Computed values

NaDyPd6O8 in Pm-3
functional: DFT-r2SCAN
remark: 4f levels left out
theoretical energy gap: 0.00 eV

K2Sn2S5 in C2/c, on the r2SCAN+rVV10 structure
functional: DFT-HSE06
theoretical energy gap: 2.41 eV
experiment: band gap 2.36 eV (monoclinic)

Li2MgSiTe4 in I-42m
functional: DFT-HSE06
theoretical energy gap: 2.28 eV

Pd2PuO6 in P-31m
functional: DFT-HSE06
theoretical energy gap: 2.77 eV

In2Al2As3Sb in R3m, +3% uniaxial strain along [1-100], other dimensions held
functional: SG4
theoretical energy gap: 0.00 eV

chalcopyrite AgGaS2 in I-42d
functional: DFT-HSE06
theoretical energy gap: 2.27 eV
experiment: band gap 2.7 eV

AlSF in P21/m
functional: DD-RSH-CAM
theoretical energy gap: 6.76 eV

hexagonal delafossite YCuO2, (0001) in-plane biaxial strain of -4.5%, no out-of-plane cell relaxation
functional: DFT-HSE06
theoretical energy gap: 3.99 eV
experiment: unstrained YCuO2 (phase not stated): optical gap 3.5 eV

Ga7AlSb8 in F-43m
functional: DFT-HSE06
theoretical energy gap: 0.84 eV

Cd2I3Cl3 in C2, (001) in-plane biaxial strain of +3%, no out-of-plane cell relaxation
functional: DFT-HSE06
theoretical energy gap: 3.40 eV

Zr3TaAu8 in Immm
functional: DFT-HSE06
theoretical energy gap: 0.00 eV

YPd6Cu6 in Immm
functional: DFT-r2SCAN
theoretical energy gap: 0.00 eV

FeTaO4 in Pbcn
functional: DFT-HSE06
theoretical energy gap: 3.47 eV

C10H8MnN6O4S2 in P-1
functional: DFT-HSE06
theoretical energy gap: 2.02 eV

NaHfZrN3 in C2/m
functional: DFT-HSE06
theoretical energy gap: 2.87 eV

RhAsSe in P213
functional: r²SCANh
theoretical energy gap: 1.57 eV

GaNi3 in R-3m
functional: TM
theoretical energy gap: 0.00 eV
experiment: GaNi3 (Cu3Au type, Pm-3m): band gap 0 eV (a metal, no gap)

LaYO2(O2) in Cm
functional: DFT-HSE06
theoretical energy gap: 5.54 eV

KBiSe2 in R3m, at 3 GPa
functional: evGW0@PBEsol
theoretical energy gap: 1.84 eV
experiment: KBiSe2 (R-3m) at ambient pressure: band gap 1.09 eV (powder, diffuse reflectance)

Cr2FeAl in Pmmm
functional: optB88-vdW+SOC
theoretical energy gap: 0.00 eV

NaGa3SnP4 in P3m1
functional: DFT-HSE06
theoretical energy gap: 1.35 eV

Cu2GaAlSe4 in I-42m
functional: DFT-r2SCAN
theoretical energy gap: 0.62 eV
experiment: CuAl0.5Ga0.5Se2 (alloy): band gap 2.21 eV (single crystal, 10 K, from A exciton series, wavelength-modulated reflectivity)

rutile titanium(IV) oxide in P42/mnm
functional: DFT-r2SCAN
theoretical energy gap: 2.22 eV
experiment: band gap 3.0 eV (rutile, bulk)

beta-tellurium(VI) oxide, +6.75% [1-100]/[11-20] shear strain
functional: DFT-r2SCAN
theoretical energy gap: 1.83 eV
experiment: unstrained TeO3 (VF3-type rhombohedral (phase I, beta-TeO3), R-3c): band gap 3.25 eV (powder)